Computed values

HSE06 hybrid DFT gives the (100) surface plane of YRh2Zn2 (P4/mbm) (film thickness 10.8 Å) a density of states within about 0.2 eV of the Fermi energy of 0.355 states/eV per atom.

r2SCAN meta-GGA gives the (0001) surface plane of Mg4Pt3 (R-3m) (film thickness 21.2 Å) (remark: doubtful) a density of states within about 0.2 eV of the Fermi energy of 0.325 states/eV per atom.

DFT (PBEsol) gives Cs2CrBr6 (Fm-3m) (uniaxially strained by +3% along [110]) a density of states within about 0.2 eV of the Fermi energy of 1.166 states/eV per atom, a spin polarization near the Fermi level of 68.05 %, a maximum site-projected spin moment of 2.198 μ_B, a strain energy of 0.916 meV per atom and a tension-positive uniaxial stress of 0.307 GPa.

r2SCAN+SOC predicts that Sc3Cu2Li (P4/mmm) has a density of states within about 0.2 eV of the Fermi energy of 0.777 states/eV per atom.

mBEEF predicts that Co2Pt2PdNi (P4mm) (+1.5% (001) biaxial strain) has a density of states within about 0.2 eV of the Fermi energy of 0.866 states/eV per atom, a spin polarization near the Fermi level of -66.26 % and a maximum site-projected spin moment of 2.145 μ_B.

r2SCAN meta-GGA gives Au3Ge2 (P-1) a density of states within about 0.2 eV of the Fermi energy of 0.326 states/eV per atom.

DFT (PBEsol) gives γ-MoC (P-6m2) (+1% (10-10) biaxial strain) a density of states within about 0.2 eV of the Fermi energy of 0.214 states/eV per atom, a mean Fermi velocity ⟨vF⟩ of 5.586 10⁵ m/s, a strain energy of 5.041 meV per atom and an average in-plane stress (tensile positive) of 7.835 GPa.

DFT-LDA gives Y2Cd3Si2 (C2/m) (in the unit cell of Y2Al3Si2) a density of states within about 0.2 eV of the Fermi energy of 0.465 states/eV per atom.

DFT-LDA gives TaMoCo4 (F-43m) a density of states within about 0.2 eV of the Fermi energy of 1.734 states/eV per atom.

DFT (PBEsol) gives Ti4N3 (I4/mmm) a density of states within about 0.2 eV of the Fermi energy of 0.533 states/eV per atom.

WC gives gray tin (Sn) a density of states within about 0.2 eV of the Fermi energy of 0.079 states/eV per atom.

DFT (PBEsol) predicts that WB2 (R-3m) has a density of states within about 0.2 eV of the Fermi energy of 0.133 states/eV per atom, a VRH shear modulus G of 255.3 GPa, a modulus of elasticity (Hill average) of 606.7 GPa, an elastic constant C11 of 579.3 GPa, an elastic constant C12 of 183.9 GPa and an elastic constant C13 of 123.5 GPa.

LDA (VWN) gives PdAg5 (Cmmm) a density of states within about 0.2 eV of the Fermi energy of 0.270 states/eV per atom.

TM gives SrNi2B2N (I4/mmm) a density of states within about 0.2 eV of the Fermi energy of 0.526 states/eV per atom.

BEEF-vdW predicts that Zr2C (P-3m1) has a density of states within about 0.2 eV of the Fermi energy of 0.716 states/eV per atom and a mean Fermi velocity ⟨vF⟩ of 2.885 10⁵ m/s.

r2SCAN-L predicts that an isolated sheet of Nb2WS6 (C2/m) (1L) (remark: doubtful) has a density of states within about 0.2 eV of the Fermi energy of 0.357 states/eV per atom.

PBEsol+SOC predicts that Rh4NiAu (P4/mmm) has a density of states within about 0.2 eV of the Fermi energy of 1.643 states/eV per atom.

WC predicts that InAlSe2 (P-1) (on the lattice of InAlS2) has a density of states within about 0.2 eV of the Fermi energy of 0.060 states/eV per atom.

v2-sregTM gives Ni5GaP (P4/mmm) (-1% (100) biaxial strain) a density of states within about 0.2 eV of the Fermi energy of 0.177 states/eV per atom.

DFT (PBEsol) predicts that L12 TiRh3 (remark: doubtful: the k-mesh, or the interpolation on it, may be too coarse) has a density of states within about 0.2 eV of the Fermi energy of 0.920 states/eV per atom.

BEEF-vdW predicts that V4NbCN4 (R3m) has a density of states within about 0.2 eV of the Fermi energy of 0.687 states/eV per atom.

DFT (PBEsol) predicts that CrSn4C5 (P3m1) has a density of states within about 0.2 eV of the Fermi energy of 0.178 states/eV per atom, a spin polarization near the Fermi level of 97.96 % and a maximum site-projected spin moment of 2.051 μ_B.

DFT (PBEsol) predicts that L10 FePt (+3% shear, axes [110] and [001]) has a density of states within about 0.2 eV of the Fermi energy of 0.638 states/eV per atom, a mean Fermi velocity ⟨vF⟩ of 5.068 10⁵ m/s, a spin polarization near the Fermi level of -36.07 %, a maximum site-projected spin moment of 2.819 μ_B, a strain energy of 4.776 meV per atom and a shear stress τ of 3.864 GPa. Experiment gives FePt (P4/mmm) an ordered moment of 2.8 μB (for Fe, by neutron diffraction, on a bulk sample).

r2SCAN meta-GGA predicts that NbPd6Sb (P4/mmm) has a density of states within about 0.2 eV of the Fermi energy of 0.548 states/eV per atom.